DFT (r2SCAN) predicts that hexagonal lanthanum chromium germanide (LaCrGe<sub>3</sub>) (P6<sub>3</sub>/mmc, no. 194) has an average volume per atom of 19.8 A^3/atom. In the lab, it shows a volume of 19.20 Å³/atom (295 K, diffraction). r²SCAN+U predicts that cubic Ba4 Mn1 O12 Sb3 (Im-3m, no. 229) has an average volume per atom of 14.3 A^3/atom. r²SCAN+rVV10 predicts that monoclinic C<sub>10</sub>H<sub>14</sub>N<sub>2</sub>O<sub>6</sub> (C2, no. 5) has an average volume per atom of 8.3 A^3/atom. As measured, it has a volume of 9.14 Å³/atom (163 K, diffraction). hybrid DFT (HSE06) predicts that tetragonal potassium lithium scandium bromide (K<sub>2</sub>LiScBr<sub>6</sub>) (I4/m, no. 87) has an average volume per atom of 30.2 A^3/atom. SevenNet-l3i5+D3(BJ) (machine-learned potential) gives chalcopyrite MgSiAs2 (I-42d) an average volume per atom of 23.1 A^3/atom. DFT (r2SCAN) gives monoclinic Zr-Co-In-Ga compound Zr<sub>4</sub>Co<sub>2</sub>In<sub>4</sub>Ga (P2/m, no. 10) an average volume per atom of 19.7 A^3/atom. hybrid DFT (HSE06) predicts that K2PbCl6 (P-3m1) has an average volume per atom of 31.7 A^3/atom. DFT (r2SCAN) predicts that La4Ag3Ga (P4/mmm) has an average volume per atom of 27.5 A^3/atom. r²SCAN+rVV10 gives triclinic C<sub>10</sub>H<sub>9</sub>BrCuNS (P-1, no. 2) an average volume per atom of 11.1 A^3/atom. When C10H9BrCuNS (P-1) is measured, the volume is 11.97 Å³/atom (293 K, diffraction). DFT (r2SCAN) predicts that cubic Ti-Cr-Rh-Ga compound TiCrRhGa (F-43m, no. 216) has an average volume per atom of 14.5 A^3/atom. DFT-PBEsol predicts that rhombohedral Hg1 Mn4 S2 Te3 (R3m, no. 160) (remark: not the ground state) has an average volume per atom of 26.7 A^3/atom. hybrid DFT (HSE06) gives rock-salt CdS (Fm-3m, no. 225) (+0.5% biaxial strain in the (110) plane) an average volume per atom of 20.4 A^3/atom. Experiment gives unstrained CdS (F-43m) a volume of 24.81 Å³/atom (diffraction). WC gives rhombohedral gallium hydride (GaH<sub>3</sub>) (R-3c, no. 167) (at 10 GPa) an average volume per atom of 7.0 A^3/atom. DFT (r2SCAN) predicts that HfV4Mo (F-43m) has an average volume per atom of 15.1 A^3/atom. MACE-MPA-0 (machine-learned potential) gives Pb3SSeTe (P3m1) an average volume per atom of 30.9 A^3/atom. r²SCAN+rVV10 gives monoclinic C<sub>14</sub>H<sub>10</sub>IN (Cc, no. 9) an average volume per atom of 11.0 A^3/atom. r²SCAN+rVV10 gives triclinic C<sub>7</sub>H<sub>6</sub>ClNO<sub>5</sub> (P-1, no. 2) an average volume per atom of 10.2 A^3/atom. Measurements on it find a volume of 10.83 Å³/atom (118 K, diffraction). DFT (r2SCAN) predicts that orthorhombic Ta-Ru compound TaRu<sub>2</sub> (Pnma, no. 62) has an average volume per atom of 15.0 A^3/atom. DFT-PBEsol predicts that monoclinic C1 N1 Ti2 (C2/m, no. 12) (+1.5% uniaxial strain along [100]) has an average volume per atom of 9.7 A^3/atom. DFT-PBEsol gives orthorhombic Cr-Fe-Co-Ru compound CrFeCoRu (Pmm2, no. 25) (4 + 4 superlattice) (remark: doubtful) an average volume per atom of 11.3 A^3/atom. DFT (r2SCAN) gives CsSn2Br5 (I4/mcm) (+3% uniaxial strain along [110]) an average volume per atom of 36.5 A^3/atom. Measurements on unstrained CsSn2Br5 (I4/mcm) find a volume of 34.36 Å³/atom (diffraction). DFT (r2SCAN) gives tetragonal Ba-Pt-Ag-Sn compound BaPtAgSn<sub>2</sub> (P4/nmm, no. 129) an average volume per atom of 25.4 A^3/atom. r²SCAN+rVV10 gives orthorhombic lanthanum ytterbium telluride (La<sub>2</sub>Yb<sub>2</sub>Te<sub>5</sub>) (Pmc2<sub>1</sub>, no. 26) an average volume per atom of 32.6 A^3/atom. DFT-PBEsol predicts that tetragonal Mg-Ag-Ga compound Mg<sub>4</sub>AgGa<sub>5</sub> (P4/mmm, no. 123) has an average volume per atom of 18.0 A^3/atom.